DFT results

Q: What does r2SCAN+D3(BJ) give for C6Br6 (P21/c, monoclinic) (in the unit cell of C6Cl6)?
A: The calculated smallest direct gap is 2.777 eV.

Task: estimate the DFT-HSE06 result for La2S3 (P-3m1).
Answer: calculated smallest direct gap 3.155 eV
In experiments on La2S3 (γ, Th3P4-defect structure, I-43d), the optical gap is 2.8 eV.

Q: What does SCAN give for C4H7BrINS2 (Cc, monoclinic) (pressure: 6 GPa)?
A: The calculated smallest direct gap is 2.639 eV.

Q: What does DFT-HSE06 give for KBa2BiO5 (potassium barium bismuth oxide) (Immm, orthorhombic)?
A: The calculated smallest direct gap is 2.974 eV.

Q: What does revM11 give for MgZrN2 (magnesium zirconium nitride) (I41/amd, tetragonal) (biaxially strained by -3% in the (001) plane)?
A: The calculated smallest direct gap is 6.891 eV.

Task: estimate the DFT-HSE06 result for ZrO2 (zirconium oxide) (Pca21, orthorhombic) (shear strain of +3% between the [010] and [100] directions).
Answer: calculated smallest direct gap 5.697 eV, hole mass (harmonic mean over directions) 1.976 m_e, energy relative to the unstrained cell 3.944 meV/atom and shear stress 3.703 GPa
Experiment gives unstrained ZrO2 (monoclinic, P21/c) a smallest direct gap of 5.3 eV (electron energy loss spectroscopy).

Q: What does CAM-B3LYP give for Li3TaTe4 (lithium tantalum telluride) (P-43m, cubic)?
A: The calculated smallest direct gap is 5.416 eV.

Task: estimate the DFT-PBEsol result for Ba2Ag2SeTeF2 (P4mm, tetragonal) ((100) biaxial strain, ε_∥ = +3%, ε_⊥ = 0).
Answer: calculated smallest direct gap 1.067 eV

Q: What does MGGAC give for AuNCO (P21/m) (on the lattice of AgNCO)?
A: The calculated smallest direct gap is 3.560 eV.

Q: What does optB88-vdW give for CdMg4S3Te2 (Imm2, orthorhombic)?
A: The calculated smallest direct gap is 1.582 eV.

Task: estimate the DFT-HSE06 result for the (010) surface of CdZn2Te3 (cadmium zinc telluride) (Imm2, orthorhombic) (slab thickness = 19.7 Å).
Answer: calculated smallest direct gap 2.109 eV

Task: estimate the DFT-HSE06 result for Ga2AlPSb2 (Imm2, orthorhombic).
Answer: calculated smallest direct gap 1.473 eV and hole mass (harmonic mean over directions) 0.167 m_e

Task: estimate the r2SCAN+rVV10 result for H2Ca2O3 (P-3m1, trigonal) (+1.6% uniaxial strain parallel to [11-20]).
Answer: calculated smallest direct gap 4.441 eV

Q: What does DFT (LDA) give for ZnSnSSe (P63mc, hexagonal) (biaxially strained by -1% in the (0001) plane)?
A: The calculated smallest direct gap is 0.931 eV.

Task: estimate the HSE06+D3(BJ) result for HfPtS2Se2 (P-3m1, trigonal).
Answer: calculated smallest direct gap 1.504 eV

Task: estimate the r2SCANh result for AgRhS2 (silver rhodium sulfide) (P-3m1, trigonal).
Answer: calculated smallest direct gap 1.204 eV

Task: estimate the evGW0@r2SCAN result for RhAsS (Pmn21).
Answer: calculated smallest direct gap 1.669 eV and median energy of the optical transitions 3.878 eV

Q: What does DFT-HSE06 give for the (010) surface of arsenopyrite-type FeAsTe (slab thickness = 9.1 Å)?
A: The calculated smallest direct gap is 1.118 eV.

Q: What does DFT-HSE06 give for Cu2MgSnSTe3 (Cm, monoclinic) (in the unit cell of Cu2CdSnSTe3)?
A: The calculated smallest direct gap is 0.914 eV.

Task: estimate the DD-r2SCANH result for CaCu2SiS4 (I-42m, tetragonal).
Answer: calculated smallest direct gap 3.469 eV

Task: estimate the DFT-HSE06 result for KLiAgVTe4 (I-4, tetragonal) (in the unit cell of KNaLiVTe4).
Answer: calculated smallest direct gap 0.536 eV

Task: estimate the r2SCAN0+SOC result for ordered Ge0.8Sn0.2Te (Immm, orthorhombic).
Answer: calculated smallest direct gap 0.565 eV

Q: What does r2SCAN+rVV10 give for HfSnPtSe6 (R3) (+2.4% biaxial strain in the (0001) plane)?
A: The calculated smallest direct gap is 1.103 eV.

Task: estimate the DFT-r2SCAN result for Cu8SiGe3S12 (P1, triclinic).
Answer: calculated smallest direct gap 0.952 eV